Q: What does hybrid DFT (HSE06) give for Lu7Sc5O18 (P21/c)?
A: The theoretical smallest direct gap is 6.51 eV, the ρ is 7.92 g/cm³ and the decomposition energy ΔEd (compound minus competing phases) is 68 meV/atom.

Task: estimate the hybrid DFT (HSE06) result for Sc3CoAg4O8 (R-3m, #166).
Answer: theoretical smallest direct gap 3.38 eV

Task: estimate the hybrid DFT (HSE06) result for AuTeCl7 (P-1, #2).
Answer: theoretical smallest direct gap 2.83 eV

Task: estimate the hybrid DFT (HSE06) result for TaTlBr5Cl3 (P1, #1).
Answer: theoretical smallest direct gap 2.85 eV and theoretical SOC-corrected band gap 2.71 eV

Task: estimate the hybrid DFT (HSE06) result for HgSrO2 (P63/mmc, #194).
Answer: theoretical smallest direct gap 4.01 eV

Task: estimate the hybrid DFT (HSE06) result for rubidium tellurite (C2/m, #12).
Answer: theoretical smallest direct gap 4.92 eV

Task: estimate the r²SCAN+rVV10 result for PbCl2 (P-6).
Answer: theoretical smallest direct gap 4.08 eV
Measurements on PbCl2 (Pnma) find a band gap of 4.86 eV (probably a direct gap, at an unstated temperature, from optical spectra, on microcrystals embedded in NaCl).

Task: estimate the hybrid DFT (HSE06) result for Au2NaK3As2 (P21/m, #11).
Answer: theoretical smallest direct gap 1.50 eV

Task: estimate the hybrid DFT (HSE06) result for NaSbS2 (C2).
Answer: theoretical smallest direct gap 1.88 eV
In experiments on NaSbS2 (alloy, Fm-3m), the smallest direct gap is 2.0 eV (film, optical absorption).

Task: estimate the hybrid DFT (HSE06) result for tristrontium tungstate (P21/c, #14).
Answer: theoretical smallest direct gap 4.74 eV

Task: estimate the hybrid DFT (HSE06) result for Ga2Cr4HfMg (P4/mmm, #123).
Answer: theoretical smallest direct gap 0.84 eV

Task: estimate the DFT (PBE) result for Cs2NaHoF6 (Fm-3m) (remark: 4f levels left out).
Answer: theoretical smallest direct gap 6.84 eV

Q: What does hybrid DFT (HSE06) give for MnLiAs (P4/nmm, #129)?
A: The theoretical smallest direct gap is 1.92 eV.

Q: What does hybrid DFT (HSE06) give for TiYO3Cl (P4/nmm, #129)?
A: The theoretical smallest direct gap is 4.11 eV.

Q: What does hybrid DFT (HSE06) give for TiCu4Se4 (P-43m, #215)?
A: The theoretical smallest direct gap is 2.28 eV.
As measured, TiCu4Se4 (P-43m) has a smallest direct gap of 1.35 eV (cubic, Cu-disordered, powder, UV-Vis spectrophotometry).

Q: What does hybrid DFT (HSE06) give for scandium carbodiimide (C2/m, #12)?
A: The theoretical smallest direct gap is 4.02 eV.

Q: What does hybrid DFT (HSE06) give for hexagonal Na3Sb (P63/mmc)?
A: The theoretical smallest direct gap is 1.04 eV.
Measurements on Na3Sb (P63/mmc) find a band gap of 1.1 eV (hexagonal, n-type photocathode).

Q: What does r²SCAN+rVV10 give for CsSeO3 (Cc, #9)?
A: The theoretical smallest direct gap is 4.10 eV.

Task: estimate the hybrid DFT (HSE06) result for Rb3TaO4 (Cm).
Answer: theoretical smallest direct gap 5.05 eV

Q: What does HSE06+D3 give for AlGaSe3 (Cmc21, #36)?
A: The theoretical smallest direct gap is 2.68 eV, the ρ is 5.08 g/cm³ and the decomposition energy ΔEd (compound minus competing phases) is -1 meV/atom.

Q: What does hybrid DFT (HSE06) give for cubic perovskite strontium metasilicate?
A: The theoretical smallest direct gap is 5.52 eV.

Q: What does hybrid DFT (HSE06) give for VNiF6 (R-3, #148)?
A: The theoretical smallest direct gap is 3.36 eV.

Task: estimate the hybrid DFT (HSE06) result for spinel Sc2CdSe4.
Answer: theoretical smallest direct gap 1.36 eV

Q: What does hybrid DFT (HSE06) give for KInS2 (R-3m)?
A: The theoretical smallest direct gap is 3.20 eV.

Task: estimate the hybrid DFT (HSE06) result for calcium indium sulfide (R-3m, #166).
Answer: theoretical smallest direct gap 1.56 eV
Measurements on CaIn2S4 (Fd-3m) find an optical gap of 2.03 eV (powder, direct, hydrothermal microspheres, UV-Vis DRS Tauc plot).

Task: estimate the r²SCAN+rVV10 result for UCuBa2O6 (I4/m, #87).
Answer: theoretical smallest direct gap 1.34 eV

Q: What does DFT (r2SCAN) give for Li6Zr4S11 (P-1)?
A: The theoretical smallest direct gap is 1.68 eV.

Task: estimate the r²SCAN+U+rVV10 result for Na2MnBr4 (Cmmm).
Answer: theoretical smallest direct gap 3.99 eV

Task: estimate the r²SCAN+D4 result for AlTeBr3Cl4 (P-3, #147).
Answer: theoretical smallest direct gap 2.80 eV

Q: What does HSE06+D3 give for tungsten ditelluride (R3m, #160)?
A: The theoretical smallest direct gap is 1.76 eV, the ρ is 10.46 g/cm³ and the decomposition energy ΔEd (compound minus competing phases) is 15 meV/atom.
Experimentally, WTe2 (Pmn21) has a density of 9.43 g/cm³.

Task: estimate the hybrid DFT (HSE06) result for Hg3SiTe2F6 (P-3m1, #164).
Answer: theoretical smallest direct gap 3.66 eV

Task: estimate the r²SCAN+U result for KTb2NiO5 (Pnma) (remark: 4f levels left out).
Answer: theoretical smallest direct gap 0.83 eV